Simulation summary

PET-OMat-S+D3(BJ) (machine-learned potential) gives AlGa2P2Sb (space group Cm) (remark: doubtful) a mean lattice thermal conductivity at 300 K of 21.40 W/(m K) and a mean lattice thermal conductivity at 300 K with a single isotope of each element of 21.80 W/(m K).

r2SCAN+rVV10 predicts that BiPaSb (space group P4/nmm) has a shear modulus of 43 GPa and a Young's modulus of 109 GPa.

revTPSS predicts that the (001) surface of rock-salt LiCl (space group Fm-3m) (5.1 Å film) (remark: doubtful: it includes the strain energy of another functional's geometry) has a surface energy of 0.12 J/m².

HSE06@PBE predicts that Al2BP3 (space group I-4m2) has a calculated band gap of 1.61 eV.

r²SCAN predicts that PtIrLa2P2 (space group Imm2) (no spin) has a density of 9.58 g/cm³ and a states at Fermi level of 0.405 per eV per atom.

r²SCAN predicts that beta-NaFeO2-type lithium iron(III) oxide has a density of 3.60 g/cm³ and a cohesive energy of 4.91 eV/atom. In the lab, LiFeO2 (cubic, Fm-3m) shows a density of 4.368 g/cm³ (single crystal).

r²SCAN predicts that ThPbF6 (space group P321) has a volume of 14.4 Å³ per atom.

GGA-PBE predicts that Ge3Si (space group P-4m2) (+2% uniaxial strain along [001]) has a lowest optical phonon at the zone centre (negative if imaginary) of 83.65 cm⁻¹.

GGA-PBEsol gives C54 titanium disilicide (at 12 GPa) a longest distance from Ti to its first shell of neighbours of 2.676 Å and a change in volume of -6.626 %.

r²SCAN predicts that Be2PH2Cl3 (space group C2) has a density of 1.82 g/cm³.

PET-OMat, quasi-harmonic to first order (on a structure that the potential relaxed and DFT didn't) predicts that PrBr (space group P6_3/mmc) has a mean linear thermal expansion at 300 K by a learned potential of 26.4 10⁻⁶/K, a thermal expansion along a at 300 K by a learned potential of 17.1 10⁻⁶/K, a thermal expansion along b at 300 K by a learned potential of 17.1 10⁻⁶/K and a thermal expansion along c at 300 K by a learned potential of 44.9 10⁻⁶/K.

GGA-PBE gives Al2Cs3S4Br (space group C2/m) a calculated least direct gap of 2.98 eV.

rVV10 gives B11 AgZr (+3.6% uniaxial strain along [110]) a volume of 20.9 Å³ per atom. As measured, unstrained AgZr (P4/nmm) has a volume of 19.85 Å³/atom (diffraction).

GGA-PBE predicts that barium tellurite (space group P2_1/m) has a density of 5.35 g/cm³, an energy above competing phases of -36 meV/atom and a cohesive energy of 4.66 eV/atom.

GGA-PBE predicts that sodium ditungstate (space group C2/m) has a density of 4.83 g/cm³ and a cohesive energy of 5.88 eV/atom.

PET-MAD-S 1.6 (machine-learned potential) gives PtRh (space group R-3m) (+1.6% biaxial strain in the (0001) plane, other dimensions held) an energy relative to the unstrained cell of 11.98 meV/atom and a mean in-plane stress, positive in tension of 7.963 GPa.

r2SCAN+rVV10 predicts that TcAgCl6 (space group P-1) has a density of 3.88 g/cm³, a cohesive energy of 3.07 eV/atom and a states at Fermi level of 0.484 per eV per atom.

PBE+D3(BJ) gives a two-dimensional crystal of NbSSe (space group P-3m1) (3 layers) a cleavage energy of 0.56 J/m².

r²SCAN predicts that V3CN (space group P1) has a density of 6.00 g/cm³, an energy above competing phases of 28 meV/atom, a cohesive energy of 6.18 eV/atom and a states at Fermi level of 0.52 per eV per atom.

r²SCAN gives Zr2RbN3 (space group I4/mmm) a formation energy of -1.50 eV per atom.

GGA-PBEsol predicts that InB2N2P (space group P3m1) has a lowest optical phonon at the zone centre (negative if imaginary) of 49.17 cm⁻¹.

MACE-MPA-0 (machine-learned potential) gives palladium silicide (space group Fm-3m) a volume of 15.7 Å³ per atom. In the lab, Pd2Si (P-62m) shows a volume of 13.94 Å³/atom (diffraction).

GGA-PBE gives Li2RbI3 (space group Immm) a lattice constant a of 4.762 Å, a lattice constant b of 6.214 Å, a lattice constant c of 14.76 Å, a density of 3.651 g/cm³, a mean distance to the nearest neighbour of 2.996 Å and a mean distance from Rb to its 8 nearest neighbours of 3.878 Å.

PET-OMAD-S (machine-learned potential) predicts that magnesium germanium arsenide (space group I-42d) has a shear modulus (Hill average) of 24.56 GPa, a Young's modulus (Hill average) of 64.14 GPa, an elastic constant C11 of 82.32 GPa, an elastic constant C12 of 45.52 GPa, an elastic constant C13 of 43.43 GPa and an elastic constant C33 of 68.18 GPa.